optB86b-vdW run on θ-Fe4Al13 (C2/m) finished: spin moment of Fe = 0.00 μB
rVV10 run on Fe2B2O5 (P-1, No. 2) finished: spin moment of Fe = 3.36 μB
PBE run on rhombohedral BiFeO3 (R3c) finished: spin moment of Fe = 3.48 μB [lab value: ordered moment 4.11 μB (rhombohedrally distorted perovskite, single crystal, for Fe)]